1. hexagonal Gd3MnGaS7 in P63: r2SCAN m* of holes parallel to the (001) plane 6.8 m₀, m_h* along c 3.0 m₀
2. tetragonal Co2RuZnN in P4/mmm: r2SCAN cell volume per atom 11.1 Å3/atom
3. tetragonal La2RhIrGa in P4/nmm: r2SCAN mean Bader basin volume V_Bader of La 23.4 Å³, mean Bader basin volume V_Bader of Rh 19.5 Å³, mean Bader basin volume V_Bader of Ir 33.6 Å³, mean Bader basin volume V_Bader of Ga 21.3 Å³
4. tetragonal BaMgAl in I4/mmm, uniaxial [110] strain of +2%, laterally clamped: HSE06 computed E_g 0.00 eV
5. hexagonal SrCo6As4 in P-6m2: r2SCAN per-atom electron population of the occupied Co(3d) states 7.9, cobalt 3d band centre (filled states only, Fermi level at zero) -2.00 eV, per-atom electron population of the occupied As(4s) states 1.6, arsenic 4s band centre (filled states only, Fermi level at zero) -12.11 eV, per-atom electron population of the occupied As(4p) states 3.9, arsenic 4p band centre (filled states only, Fermi level at zero) -4.54 eV
6. Y6MgIn5 in Cmmm, (001) surface, ending in half a plane of MgIn2 over 3 Y: r2SCAN outward displacement of the outermost Mg atoms relative to the slab centre 0.03 angstrom, outward displacement of the outermost In atoms relative to the slab centre -0.19 angstrom
7. TiOs on GaN(0001): r²SCAN with HSE06 band edges (remark: this method failed its lab check) n-type Schottky barrier height 0.37 eV, p-type Schottky barrier height 2.78 eV
8. orthorhombic nickel digermanide (NiGe2) in Cmce, (100) face, top layer 2 Ge, then Ni and, on the other side, top layer Ni, then 2 Ge: r2SCAN mean surface energy γ 1.30 J/m2, directionally averaged mean tensile surface stress f 2.4 N/m
9. orthorhombic Sr2Ni3 in Cmce: r2SCAN modulus of elasticity in shear 26 GPa, Young modulus 69 GPa
10. monoclinic Y4Hf3Zr3O18 in Cm, at a pressure of 7.5 GPa: r2SCAN unit-cell parameter a 16.53 angstrom, b-axis lattice constant 5.764 angstrom, unit cell dimension c 9.859 angstrom, crystal density 6.377 g cm⁻³, average nearest-neighbor distance 2.065 angstrom, distance from oxygen to the closest atom in its first coordination shell 1.974 angstrom
11. Pb(110)/HfGeTe4(010) stack: r²SCAN+rVV10 with HSE06 band edges (remark: this method failed a lab check: a barrier's change between two metals on one substrate) n-type Schottky barrier height 0.529 eV, p-type Schottky barrier height 0.123 eV
12. tetragonal lithium peroxide (LiO) in P42/mnm: HSE06+BSE binding energy E_b of the lowest-energy direct exciton 4.054 eV
13. triclinic NaPaCl14 in P1: r²SCAN+rVV10 energy above the convex hull 37 meV per atom, E_coh 2.81 eV atom⁻¹, crystal density 2.68 g cm⁻³, SOC-corrected formation energy -1.166 eV atom⁻¹
14. alpha-gallium oxyhydroxide, temperature: 600 K: r2SCAN frequency at which the normalised accumulated lattice thermal conductivity reaches 50% 92 cm^-1, frequency at which the normalised accumulated lattice thermal conductivity reaches 90% 283 cm^-1
15. GdTbCu2O2Te2 in P4mm: r2SCAN DOS effective mass m_d* of the conduction band 5.6 m₀, CB effective density of states at 300 K 3.4e+20 cm^-3, energy offset of the next same-spin conduction band 0.00 eV, hole mass 0.53 m₀, m*_DOS,h 2.7 m₀, effective valence band density of states (300 K) 1.1e+20 cm^-3
16. rhombohedral germanium telluride (GeTe) in R-3m: r²SCAN+rVV10 modulus of elasticity in shear 21.4 GPa, Young modulus 51.3 GPa, Poisson's coefficient ν 0.20, crystal density 5.84 g cm⁻³, bulk modulus B 23.7 GPa, A_U 2.4; vs expt.: GeTe (R3m): shear modulus = 20 GPa (resonant ultrasound spectroscopy at room temperature), bulk modulus = 49.9 GPa; GeTe (rhombohedral, R3m): Young's modulus = 58.5 GPa (ceramic, 300 K, derived from ultrasonic sound velocities), Poisson's ratio = 0.25 (ceramic, 300 K, derived from ultrasonic sound velocities); GeTe (rhombohedral, low-temperature, R3m): density = 6.2 g/cm³ (experimental density)
17. LiEu2Pd4Si3 in P-4m2: r2SCAN Eu quadrupolar coupling constant C_Q (absolute value) 105 MHz, highest Eu NQR frequency 31.4 MHz
18. orthorhombic V6Rh5Pt in Immm: r2SCAN ρ × λ (worst axis) 13.6 ×10⁻¹⁶ Ω m²
19. hexagonal Dy3Ga2Sn3 in P-62m: r2SCAN intrinsic resistivity at 300 K 26.5 micro-ohm cm
20. rhombohedral Y2GeI2 in R-3m: r²SCAN+rVV10 m_e* 0.39 m₀
21. tetragonal Ta4Mn in I4/m: v2-sregTM density of states within about 0.2 eV of the Fermi energy 0.822 states/eV per atom
22. trigonal CsY3Zr5N9 in P3m1: r2SCAN crystal density 6.47 g cm⁻³, E_compound − E_competing phases 44 meV per atom, E_coh 6.48 eV atom⁻¹, DOS(E_F) 0.18 per eV per atom
23. rhombohedral Cd5TeS4 in R3m, holes: HSE06 + SOC Seebeck coefficient α for a doping density of 1e+18/cm³ at 600 K 161 μV/K, Seebeck coefficient α for a doping density of 1e+19/cm³ at 600 K 248 μV/K, Seebeck coefficient α for a doping density of 1e+20/cm³ at 600 K 76 μV/K
24. Ni2FeTe6 in C2/m: r²SCAN+rVV10 principal component of the electric field gradient at the nickel site 1.35 ×10²¹ V/m², η of the EFG at Ni 0.31, Ni quadrupolar coupling constant C_Q (absolute value) 5.30 MHz, highest Ni NQR frequency 2.69 MHz, principal component of the electric field gradient at the iron site -9.89 ×10²¹ V/m², η of the EFG at Fe 0.32